First-principles data

NiAs-type PdSb / DFT (PBEsol) / volume: 20.2 Å³/atom; vs measured: volume 20.10 Å³/atom (diffraction)
hexagonal close-packed Ti, +3% biaxial strain in the (0001) plane / DFT (r2SCAN) / volume: 17.9 Å³/atom; vs measured: unstrained Ti (P63/mmc): volume 17.64 Å³/atom (diffraction)